baddeleyite (ZrO2) (at p = 6 GPa) was studied in DFT (PBEsol), where its softest optical mode frequency at q = 0 (negative if unstable) equals 164.6 cm⁻¹, its mean linear expansion coefficient α at 300 K equals 4.957 ppm/K, its Grüneisen coefficient at a temperature of 300 K equals 0.791, its C_p(300 K) equals 55.71 J/(mol K) and its S(298.15 K) equals 48.24 J/(mol K). Experiment gives ZrO2 (baddeleyite, P21/c) at ambient pressure a heat capacity of 56.1 J/(mol K) (298 K) and a standard entropy of 50.3 J/(mol K) (298 K). Experiment gives ZrO2 (monoclinic, P21/c) at ambient pressure a linear thermal expansion coefficient of 7.7 10⁻⁶/K (ceramic, mean up to the stated temperature). Hg2InGa3Te8 (P-4) was studied in a learned potential, harmonic, on a structure that the potential relaxed and DFT didn't, where its ω_upper/ω_lower of the lowest phonon gap (MLIP, 1 if none) equals 1.05, its E_ZP (ML potential) equals 21.4 meV atom⁻¹ and its S_vib (298 K, MLIP) equals 626 J/(mol K). Within a learned potential, harmonic, on a structure that the potential relaxed and DFT didn't, ReScSi (P-62m, No. 189) is found to have an ω_upper/ω_lower of the lowest phonon gap (MLIP, 1 if none) of 1.07, an E_ZP (ML potential) of 44.1 meV atom⁻¹ and a S_vib (298 K, MLIP) of 78.0 J/(mol K). ZnSeO3 (P21/c) was studied in a learned potential, harmonic, on a structure that the potential relaxed and DFT didn't, where its ω_upper/ω_lower of the lowest phonon gap (MLIP, 1 if none) equals 1.02, its E_ZP (ML potential) equals 67.7 meV atom⁻¹ and its S_vib (298 K, MLIP) equals 108.0 J/(mol K). Experimentally, ZnSeO3 (phase not stated) has a standard entropy of 23.5 cal/(mol K) (298 K). Within PET-OMAD, quasi-harmonic to first order, at constant pressure (on a structure that the potential relaxed and DFT didn't), NaPb3 (Pm-3m) is found to have a MLIP-predicted specific heat at constant pressure at 300 K of 104.8 J/(mol K). Within DFT (PBEsol), Sn (P63/mmc, No. 194) is found to have a softest optical mode frequency at q = 0 (negative if unstable) of 27.37 cm⁻¹, a mean linear expansion coefficient α at 300 K of 5.603 ppm/K, a Grüneisen coefficient at a temperature of 300 K of 0.617, a C_p(300 K) of 24.27 J/(mol K) and a S(298.15 K) of 43.76 J/(mol K). Experiment gives Sn (I41/amd) a linear thermal expansion coefficient of 22 10⁻⁶/K (polycrystal, 298 K, CRC Handbook value) and a standard entropy of 51.18 J/(mol K) (298 K). Experiment gives Sn (tetragonal, I41/amd) a Grüneisen parameter of 2.14 (298 K). Experiment gives Sn (white, tetragonal, I41/amd) a heat capacity of 27.3 J/(mol K). Within PET-OMAD-S (machine-learned potential), TaYS4 (P2/c, No. 13) is found to have a softest optical mode frequency at q = 0 (negative if unstable) of 76.32 cm⁻¹, a mean linear expansion coefficient α at 300 K of 8.836 ppm/K, a Grüneisen coefficient at a temperature of 300 K of 1.134, a C_p(300 K) of 136.98 J/(mol K) and a S(298.15 K) of 181.44 J/(mol K). Within PET-OMAD-S (machine-learned potential), Al3P2As (P3m1, No. 156) is found to have a softest optical mode frequency at q = 0 (negative if unstable) of 72.20 cm⁻¹, a mean linear expansion coefficient α at 300 K of 3.024 ppm/K, an α_⊥c(300 K) of 4.051 ppm/K, a linear expansion coefficient α_∥c at 300 K of 0.968 ppm/K, a Grüneisen coefficient at a temperature of 300 K of 0.425 and a C_p(300 K) of 127.50 J/(mol K). LuBS3 (R-3c) was studied in DFT (PBEsol), where its softest optical mode frequency at q = 0 (negative if unstable) equals 17.40 cm⁻¹, its mean linear expansion coefficient α at 300 K equals 1.425 ppm/K, its Grüneisen coefficient at a temperature of 300 K equals 0.177, its C_p(300 K) equals 102.60 J/(mol K) and its S(298.15 K) equals 144.20 J/(mol K). Within PET-OMAD-S (machine-learned potential), B2AsN (P-4m2) is found to have a mean linear expansion coefficient α at 300 K of 5.576 ppm/K, a Grüneisen coefficient at a temperature of 300 K of 1.219, a C_p(300 K) of 61.68 J/(mol K) and a S(298.15 K) of 47.44 J/(mol K). Within PBEsol, harmonic, MnNi3O4 (R-3m, No. 166) is found to have a ratio of upper to lower edge frequency of the lowest phonon band gap (PBEsol, 1 if no gap) of 1, an E_ZPE from PBEsol phonons of 49.4 meV atom⁻¹, a harmonic lattice entropy at 298 K from PBEsol phonons of 180.8 J/(mol K) and a constant-volume heat capacity at 298 K (PBEsol, harmonic approximation) of 172.0 J/(mol K). Within DFT (PBEsol), rock-salt PbSe (Fm-3m) is found to have a mean linear expansion coefficient α at 300 K of 18.27 ppm/K, a Grüneisen coefficient at a temperature of 300 K of 2.055, a C_p(300 K) of 50.78 J/(mol K) and a S(298.15 K) of 100.48 J/(mol K). In experiments on it, the linear thermal expansion coefficient is 19 10⁻⁶/K (rock-salt, 300 K), the Grüneisen parameter is 1.65 (NaCl type), the heat capacity is 50.2 J/(mol K) and the standard entropy is 102.5 J/(mol K) (298.15 K, evaluated compilation). NaCl-type YS (at p = 1.5 GPa) was studied in DFT-LDA, where its mean linear expansion coefficient α at 300 K equals 9.323 ppm/K, its Grüneisen coefficient at a temperature of 300 K equals 1.702, its C_p(300 K) equals 46.36 J/(mol K) and its S(298.15 K) equals 57.10 J/(mol K). AlGeSbO6 (P312, No. 149) was studied in r2SCAN, harmonic, where its upper bound over lower bound of the lowest forbidden phonon frequency range (DFT-r2SCAN, 1 if there is none) equals 1.01, its phonon zero-point energy computed with the r2SCAN functional equals 85.1 meV atom⁻¹ and its r2SCAN vibrational entropy at 298 K equals 115.2 J/(mol K). Within PBEsol, quasi-harmonic to first order, at constant pressure, with the electrons' part, if any, Cu4Sc3Si4 (Immm, No. 71) is found to have an isobaric heat capacity C_p at 300 K (PBEsol) of 251 J/(mol K). Within DFT (PBEsol), BiSnK (P63mc, No. 186) is found to have a softest optical mode frequency at q = 0 (negative if unstable) of 30.22 cm⁻¹, a mean linear expansion coefficient α at 300 K of 20.08 ppm/K, an α_⊥c(300 K) of 7.184 ppm/K, a linear expansion coefficient α_∥c at 300 K of 45.88 ppm/K, a Grüneisen coefficient at a temperature of 300 K of 1.152 and a C_p(300 K) of 75.06 J/(mol K). B2NP (P3m1) was studied in PET-OMAD-S (machine-learned potential), where its S(298.15 K) equals 34.028 J/(mol K). Within PET-OMat, quasi-harmonic to first order, at constant pressure, on a structure that the potential relaxed and DFT didn't, HgTl2Sb (P4/nmm) is found to have a MLIP-predicted specific heat at constant pressure at 300 K of 104.0 J/(mol K). Within PET-OMAD-S (machine-learned potential), Hf2TaC2N (P-3m1) is found to have a S(298.15 K) of 123.24 J/(mol K). Bi2TlNa (P4/mmm, No. 123) was studied in PET-OMAD, quasi-harmonic to first order, at constant pressure (on a structure that the potential relaxed and DFT didn't), where its MLIP-predicted specific heat at constant pressure at 300 K equals 103.6 J/(mol K). Within PET-OMAD-S (machine-learned potential), fergusonite NbLaO4 is found to have a mean linear expansion coefficient α at 300 K of 6.994 ppm/K, a Grüneisen coefficient at a temperature of 300 K of 1.020, a C_p(300 K) of 120.90 J/(mol K) and a S(298.15 K) of 137.58 J/(mol K). Experiment gives NbLaO4 (C2/c) a linear thermal expansion coefficient of 14 10⁻⁶/K (298 to 777 K). TlAgTiTe3 (P21/m) was studied in a learned potential, harmonic, at constant volume, on a structure that the potential relaxed and DFT didn't, where its constant-volume heat capacity C_V at 298 K (MLIP, harmonic approximation) equals 145.2 J/(mol K). Within r2SCAN, harmonic, Li2ZrN2 (P-3m1) is found to have an upper bound over lower bound of the lowest forbidden phonon frequency range (DFT-r2SCAN, 1 if there is none) of 1, a phonon zero-point energy computed with the r2SCAN functional of 77.4 meV atom⁻¹ and a r2SCAN vibrational entropy at 298 K of 71.0 J/(mol K). AlSrSi (P-6m2, No. 187) was studied in PBEsol, quasi-harmonic to first order, at constant pressure, where its isobaric heat capacity C_p at 300 K (PBEsol) equals 70.2 J/(mol K).